1. orthorhombic CuGd₂RbS₄ in Cmcm, No. 63: r2SCAN shifted to the HSE06 gap calculated optical absorption onset relative to Eg 0.93 eV, photon energy hν at the 10 per micron onset of direct absorption 3.31 eV, absorption coefficient at 589 nm from direct transitions 0.057 per μm, limiting efficiency of a 0.5-micrometre-thick solar cell based on the direct absorption spectrum 11.1 %
2. tetragonal Li₄OBr₂ in I4/mmm, No. 139, Zn_Li (10-fold site), sublattice concentration 1/36: HSE06 lattice parameter a 3.922 Å, unit-cell parameter c 13.98 Å, mean dopant–neighbour distance over the 2 closest atoms 2.099 Å, volumetric strain based on volume per atom 2.162 %
3. ScCo2Sb in Fm-3m: r2SCAN E_form -0.42 eV atom⁻¹
4. cubic Zn₃MgS₄ in P4̄3m, No. 215, Zn_Mg, under the most favorable growth conditions for the defect: r2SCAN with HSE06 band edges (remark: Its formation energy is below zero at every Fermi level, so either the crystal takes up this defect in bulk, or a competing phase that would limit it isn't listed) formation energy ΔEf with the Fermi level at the center of the bandgap -0.11 eV
5. rhombohedral CeNa₂Br₆ in R3̄, No. 148: r2SCAN+rVV10 modulus of rigidity 6.9 GPa, Young's modulus E 17.5 GPa, negative ratio of transverse to axial strain 0.28, D_calc 3.88 g cm⁻³, bulk modulus −V(∂P/∂V) 12.8 GPa, universal anisotropy 0.75
6. rhombohedral InAu₃Mg₄ in R3̄m, No. 166, (101̄0)-oriented surface, 4.1 Å thin film: HISS calculated E_gap 0.00 eV
7. hexagonal CuYSi in P6₃/mmc, No. 194, (101̄2)-oriented surface: r2SCAN vacuum work function 3.23 eV
8. monoclinic BeCsI₃ in C2/m, No. 12: r2SCAN+rVV10 electron effective mass 1.20 m0
9. trigonal BaAgTlCl₆ in P312, No. 149: r2SCAN+rVV10 shifted to the HSE06 gap ordinary refractive index at 589 nm 1.90, nc(589 nm) 1.87
10. F4̄3m AlAs (110)/Ia3̄ Lu₂O₃ (110): r2SCAN+rVV10 work of separation W_sep 1.10 J/m², smallest cross-interface atomic separation 1.79 Å, interface dipole Δ 2.23 eV
11. triclinic C₁₆H₁₅AgN₄O₃S in P1̄, No. 2: HSE06 calculated direct band gap 3.44 eV, calculated E_gap with SO coupling 3.35 eV
12. monoclinic MgSnS₂O₈ in C2/m, No. 12, conduction electrons: r2SCAN with spin–orbit coupling Seebeck coefficient α for a doping density of 1e+18/cm³ at 300 K -626 μV K⁻¹, Seebeck coefficient α for a doping density of 1e+19/cm³ at 300 K -428 μV K⁻¹, Seebeck coefficient α for a doping density of 1e+20/cm³ at 300 K -238 μV K⁻¹, Seebeck coefficient α for a doping density of 1e+21/cm³ at 300 K -89 μV K⁻¹
13. VO2 in I4/m: HSE06 calculated E_gap 2.27 eV [experimental value: VO2 (monoclinic M1, P21/c): band gap 0.6 eV]
14. trigonal Ru₂CaO₆ in P3̄1m, No. 162: r2SCAN magnetic moment 0.00 μ_B/atom
15. IrO₂ (110) (rutile structure) with a Pt (111) overlayer: r2SCAN+rVV10 work of separation W_sep 2.11 J/m², work of adhesion (capped at twice the metal surface energy) 2.11 J/m², contact angle θ 90 °, interfacial separation 1.70 Å
16. tetragonal Au₃CuTi₄ in P4mm, No. 99: r2SCAN first-neighbor distance r(Ti–Au) 2.67 Å, first-neighbor distance r(Ti–Cu) 2.70 Å